Lu2MgS4 (Fd-3m)
functional: an estimate of Ce³⁺'s light (PBEsol ΔSCF and a learned potential's force constants, scaled to measurement)
estimated Eem (Ce³⁺, 5d→4f): 2.14 eV

CoO6TeZn2 (C2/c, no. 15)
functional: r2SCAN+U and PBEsol+U
highest polar longitudinal optical phonon frequency: 756 cm⁻¹

HfSeTe (P3m1, no. 156)
functional: HSE06
calculated bandgap: 0.30 eV

AgBaSb2Zn (I-4m2, no. 119)
functional: r2SCAN+rVV10
average Bader charge of Ba: 1.31 e
average Bader charge of Ag: -0.17 e
average Bader charge of Zn: 0.29 e
average Bader charge of Sb: -0.71 e

AlO3Sn (11-20) (P-31m, no. 162), 7.5 Å thick
functional: HISS
remark: doubtful: it includes the strain energy of another functional's geometry
γ_surf: 1.10 J/m2

O2Si (P6_222, no. 180), -2.4% strain applied along the [0001] axis
functional: non-SCC DFTB (tight binding)
strain energy: 2.207 meV/atom
applied uniaxial stress (σ > 0 for tension): -2.193 GPa

MgO5Sn2 (Cc, no. 9)
functional: r²SCAN
formation energy per atom: -2.11 eV atom⁻¹

Ba2CuGa6Ir (R-3m, no. 166)
functional: r²SCAN
density of states at the Fermi energy: 0.42 per eV per atom

tetragonal MnGa(001) on top of SnSe(010) (Cmcm)
functional: r2SCAN+rVV10
shortest distance across the interface: 2.43 Å

CuInSe3Ti (Cmcm, no. 63)
functional: r²SCAN
imaginary part of the dielectric constant due to interband transitions at 0.5 eV: 16
imaginary part of the dielectric constant due to interband transitions at 0.75 eV: 14
imaginary part of the dielectric constant due to interband transitions at 1 eV: 14
imaginary part of the dielectric constant due to interband transitions at 1.25 eV: 19
imaginary part of the dielectric constant due to interband transitions at 1.5 eV: 17
imaginary part of the dielectric constant due to interband transitions at 2 eV: 13

Cl6IMnRb (Cm, no. 8)
functional: r2SCAN+U+rVV10
hole effective mass mh* at 13° from the (001) normal: 3.1 mₑ
b-axis hole effective mass: 3.2 mₑ
hole band mass in a direction inclined at 13° to [100]: 5.2 mₑ

Cs2InSb2Tl (P-1, no. 2), treated as non-magnetic
functional: r2SCAN+rVV10
calculated min. direct gap: 0.95 eV